Calculated properties

| Crystal | Symmetry | Case | experimental value | Method | Volume [Å³ per atom] |
|---|---|---|---|---|---|
| RbTlC4O4 | Cm | - | - | DFT-r2SCAN | 16.4 |
| AlFe$_2$B$_2$ MAB phase | - | - | volume 9.28 Å³/atom (diffraction) | DFT-PBEsol | 8.9 |
| CaIrIn5 | P4/mmm | - | - | DFT-PBE | 24.1 |
| hexagonal Li$_6$AsSeI | P6$_3$mc, No. 186 | - | - | DFT-r2SCAN | 20.4 |
| tetragonal CrAuCs$_2$Cl$_6$ | I4/mmm, No. 139 | - | - | r2SCAN+U | 28.1 |
| Ag7Hg2Cl11 | C2/m | - | - | DFT-r2SCAN | 24.5 |
| LiAlO2 | I41/amd | - | LiAlO2 (P41212): volume 10.43 Å³/atom (345 K, diffraction) | DFT-PBE | 8.1 |
| NaTaN2 | R-3m | -2.4% biaxial strain in the (11-20) plane | - | PET-OMAD-S (machine-learned potential) | 11.4 |
| hexagonal Zr$_2$N$_2$Se | P6$_3$/mmc, No. 194 | - | - | DFT-r2SCAN | 15.3 |
| beta-LiAl | Fd-3m | at 5 GPa | - | DFT (LDA) | 14.2 |
| orthorhombic TaCuTl$_2$Se$_4$ | Fddd, No. 70 | - | - | DFT-PBE | 30.5 |
| orthorhombic europium(II) iodide | Pnma, No. 62 | - | volume 41.82 Å³/atom (293 K, diffraction) | r2SCAN+rVV10 | 36.8 |
| trigonal BaZn$_2$P$_2$O$_8$ | P321, No. 150 | - | BaZn2P2O8 (P21/c): volume 14.78 Å³/atom (diffraction) | DFT-r2SCAN | 15.2 |
| ZrPtH | Cmcm | - | - | DFT-r2SCAN | 13.1 |
| orthorhombic ordered Cs$_{0.5}$Na$_{0.5}$F | Pna2$_1$, No. 33 | - | - | DFT-r2SCAN | 23.2 |
| monoclinic ordered Rb$_{1.25}$Na$_{0.75}$Te | Pm, No. 6 | - | - | r2SCAN+rVV10 | 37.9 |
| PtTlPb | F-43m | - | - | DFT-r2SCAN | 25.1 |
| rock-salt barium telluride | - | +0.75% axial strain in the [001] direction | unstrained BaTe (Fm-3m): volume 42.62 Å³/atom (diffraction) | DFT-PBEsol | 42.1 |
| Co4As3P9 | R3 | - | - | DFT-r2SCAN | 14.9 |
| monoclinic TlCsF$_2$ | C2/c, No. 15 | - | - | r2SCAN+rVV10 | 23.7 |
| CsCl-type TlY | Pm$\bar{3}$m, No. 221 | - | volume 26.39 Å³/atom (diffraction) | DFT-PBE | 27.5 |
| hexagonal TlPdRa | P$\bar{6}$2m, No. 189 | - | - | DFT-r2SCAN | 29.7 |
| delafossite silver indium oxide | R$\bar{3}$m, No. 166 | +1% equibiaxial strain in (0001) | unstrained AgInO2 (R-3m): volume 14.63 Å³/atom (diffraction) | DFT-PBEsol | 14.8 |
| rhombohedral FeMn$_2$O$_3$F | R$\bar{3}$m, No. 166 | - | - | r2SCAN+U | 11.8 |